| Formula | Symmetry | System | Functional | Remark | Heat of formation [eV atom⁻¹] | experimental value |
|---|---|---|---|---|---|---|
| PbAs2S2Te2 | R-3m | - | rVV10 | - | -0.25 | - |
| AcCBr | C2/m | - | r²SCAN+rVV10 | - | -1.25 | - |
| ScPa3S4 | Pm-3m | - | r²SCAN | - | -1.80 | - |
| YOF (yttrium oxyfluoride) | P-3m1 | - | r²SCAN+rVV10 | - | -4.24 | YOF (R-3m): formation enthalpy -1235 kJ/mol (powder, 298 K, oxide melt drop solution calorimetry) |
| TiTaIr2 | P4/mmm | - | LDA | - | -0.74 | - |
| Rb4ZnO3 | P-1 | - | PBE | - | -1.17 | - |
| SiH2Cl2 | Pbcn | - | r²SCAN+rVV10 | - | -0.77 | - |
| cotunnite-type zirconium dioxide | Pnma | - | r²SCAN+rVV10 | - | -3.74 | ZrO2 (P21/c): formation enthalpy -1097 kJ/mol (298 K, NIST-JANAF thermochemical tables) |
| CdI2-type vanadium diiodide | - | - | r²SCAN+U+rVV10 | - | -0.77 | formation enthalpy -251.5 kJ/mol, or -0.8689 eV/atom (298 K) |
| TiV3Mn4As4 | P-43m | - | PBE | - | -0.23 | - |
| PbTa2S3 | P-6m2 | - | r²SCAN+rVV10 | - | -1.02 | - |
| Na5Mn6Sb4As2 | I4/mmm | - | PBE | - | -0.23 | - |
| MnO | Cmcm | - | r²SCAN+U | - | -1.95 | MnO (cubic, Fm-3m): formation enthalpy -385.1 kJ/mol, or -1.996 eV/atom (298 K) |
| CdIn | P4/mmm | - | r²SCAN | - | 0.03 | - |
| KScSeS | P3m1 | - | r²SCAN+rVV10 | - | -1.93 | - |
| Ba8Mn13Pd3O40 | P2/m | - | r²SCAN+U | - | -2.08 | - |
| Sr2ZnP2 | I4/mmm | - | WC | doubtful: it includes the strain energy of another functional's geometry | -0.85 | - |
| AlOF (aluminum oxyfluoride) | Pmmn | - | r²SCAN+D4 | - | -3.52 | - |
| Cu3SbS4 | Pmn21 | - | HSEsol | - | -0.34 | Cu3SbS4 (I-42m): formation enthalpy -248 kJ/mol (powder, 298 K, EMF) |
| ScInAl2N4 | P4mm | - | PBEsol | - | -1.05 | - |
| TaNbAg2 | P4/mmm | - | rev-vdW-DF2 | - | 0.28 | - |
| HfNbCN | P4/mmm | - | r²SCAN | - | -1.24 | - |
| Li3Pt2Ag | P-3m1 | - | r²SCAN | - | -0.45 | - |
| NbSn2S4Se2 | Cm | two-dimensional (2D) nanosheet, thickness 1 layer | r²SCAN | doubtful: it includes the strain energy of another functional's geometry | -0.62 | - |
| defect chalcopyrite cadmium indium telluride | - | - | LDA | - | -0.31 | - |
| AgLuS2 | I41md | - | r²SCAN | - | -1.49 | - |
| hexagonal MnCoGe | - | - | PBE | - | -0.16 | - |
| CuCo2S3 | Imm2 | - | r²SCAN | - | -0.44 | - |
| Y2O2IBr | R3m | - | r²SCAN+rVV10 | - | -3.10 | - |
| Na2Mg2SbAs | Pmma | superlattice, 1/1 stacking | r²SCAN | doubtful: it includes the strain energy of another functional's geometry | -0.72 | - |
| Na2TiO3 | C2/m | - | r²SCAN+U | - | -2.67 | Na2TiO3 (A): formation enthalpy -1576.1 kJ/mol (298 K) |
| zincblende cadmium selenide | - | - | revPBE+D3(BJ) | - | -0.51 | CdSe (α, P63mc): formation enthalpy -136.6 kJ/mol (298.15 K, emf) |